HSE06+D3 predicts that the cadmium beryllium telluride CdBeTe2 [I-42d] has a net spin moment of 0.00 μB per atom.

DFT (r2SCAN) gives the scandium sulfide Sc2S [P-3m1] a net spin moment of 0.00 μB per atom.

PBE+D3 predicts that the strontium chromium oxide Sr3Cr2O8 [R-3m] has a net spin moment of 0.15 μB per atom. Experiment gives Sr3Cr2O8 (monoclinic, orbitally ordered, C2/c) a saturation moment per atom of 0.1515 μB (single crystal, in a saturating field, 1.5 K, pulsed high-field magnetisation).

DFT (r2SCAN) predicts that La4UN5 [I4] has a net spin moment of 0.00 μB per atom.

optB86b-vdW gives MnIr [Cmmm] (remark: not the ground state) a net spin moment of 0.65 μB per atom.

DFT (r2SCAN) gives MnRh4Al3 [Pmmm] a net spin moment of 0.57 μB per atom.

r2SCAN+rVV10 predicts that Cs4Re6S13 [C2/c] has a net spin moment of 0.00 μB per atom.

DFT (PBEsol) predicts that Mn2GaSi [P4/mmm] has a net spin moment of 0.98 μB per atom.

r2SCAN+U gives the copper ruthenium oxide Cu2RuO5 [C2/m] a net spin moment of 0.00 μB per atom.

optB86b-vdW+SOC gives PuIr2Si2 [P4/nmm] (remark: not the ground state) a net spin moment of 0.88 μB per atom.

DFT (r2SCAN) predicts that the zirconium cobalt aluminum germanide Zr3CoAl3Ge2 [P-62m] has a net spin moment of 0.17 μB per atom.

r2SCAN+U predicts that 2H-BaMnO3 [P6_3/mmc] has a net spin moment of 0.00 μB per atom.